Computed values

At the r2SCAN meta-GGA level, triclinic As7 O20 P1 (space group #1) shows a shear modulus of 74 GPa and a Young's modulus of 181 GPa.
At the r2SCAN meta-GGA level, orthorhombic Fe1 N2 Zr4 (space group #63) shows a shear modulus of 109 GPa, a Young's modulus of 270 GPa, a Poisson ratio of 0.24, a density of 7.03 g/cm³, a hydrostatic bulk modulus of 174 GPa and a universal anisotropy index of 0.04.
At the r2SCAN meta-GGA level, Sc4ZrN4 (space group I4/m) shows a shear modulus of 125 GPa, a Young's modulus of 303 GPa, a Poisson ratio of 0.21, a density of 4.67 g/cm³, a hydrostatic bulk modulus of 177 GPa and a universal anisotropy index of 0.02.
At the r2SCAN meta-GGA level, Ti3Zn2Ga (space group Cmmm) shows a shear modulus of 65 GPa and a Young's modulus of 165 GPa.
At the r2SCAN meta-GGA level, Ca3Y3MgS8 (space group R-3m) shows a shear modulus of 44.0 GPa, a Young's modulus of 109 GPa, a Poisson ratio of 0.23, a density of 3.21 g/cm³, a hydrostatic bulk modulus of 68.2 GPa and a universal anisotropy index of 0.50.
At the r2SCAN meta-GGA level, orthorhombic B4 La2 Rh5 (space group #69) shows a shear modulus of 90.8 GPa, a Young's modulus of 234 GPa, a Poisson ratio of 0.29, a density of 8.85 g/cm³, a hydrostatic bulk modulus of 186 GPa and a universal anisotropy index of 0.19.
According to r2SCAN meta-GGA, monoclinic Bi1 O4 Te1 (space group #5) has a shear modulus of 37.4 GPa, a Young's modulus of 97.4 GPa, a Poisson ratio of 0.30, a density of 7.92 g/cm³, a hydrostatic bulk modulus of 79.7 GPa and a universal anisotropy index of 0.66.
According to r2SCAN meta-GGA, tetragonal lanthanum gallate (space group #127) has a shear modulus of 103 GPa, a Young's modulus of 263 GPa, a Poisson ratio of 0.27, a density of 7.25 g/cm³, a hydrostatic bulk modulus of 193 GPa and a universal anisotropy index of 0.10. As measured, LaGaO3 (Pnma) has a bulk modulus of 172 GPa (isothermal equation of state from diffraction to 2.2 GPa). As measured, LaGaO3 (perovskite, Pnma) has a density of 7.208 g/cm³ (from unit-cell volume).
At the r2SCAN meta-GGA level, monoclinic B16 Rh1 W15 (space group #5) shows a shear modulus of 187 GPa and a Young's modulus of 476 GPa.
According to r2SCAN+U, MnInF3 (space group Pm-3m) has a shear modulus of 26.3 GPa, a Young's modulus of 70.6 GPa, a Poisson ratio of 0.34, a density of 4.94 g/cm³, a hydrostatic bulk modulus of 73.5 GPa and a universal anisotropy index of 0.26.
At the r2SCAN meta-GGA level, orthorhombic Nb2 O10 Ti1 U1 (space group #70) shows a shear modulus of 50 GPa and a Young's modulus of 131 GPa.
According to r2SCAN meta-GGA, triclinic Au1 O8 P2 Ru1 (space group #2) has a shear modulus of 36.0 GPa, a Young's modulus of 91.4 GPa, a Poisson ratio of 0.27, a density of 5.28 g/cm³, a hydrostatic bulk modulus of 49.9 GPa and a universal anisotropy index of 2.4.
At the r2SCAN meta-GGA level, trigonal Al3 Ga1 N4 (space group #156) shows a shear modulus of 127 GPa and a Young's modulus of 317 GPa.
According to r2SCAN meta-GGA, rhombohedral Lu1 N2 V1 (space group #166) has a shear modulus of 159 GPa and a Young's modulus of 382 GPa.
According to r2SCAN meta-GGA, tetragonal Ag4 Al3 Ca2 In1 (space group #115) has a shear modulus of 20.8 GPa, a Young's modulus of 56.4 GPa, a Poisson ratio of 0.36, a density of 5.46 g/cm³, a hydrostatic bulk modulus of 65.2 GPa and a universal anisotropy index of 0.49.
According to r2SCAN meta-GGA, cubic perovskite silver niobium oxide has a shear modulus of 92 GPa and a Young's modulus of 242 GPa.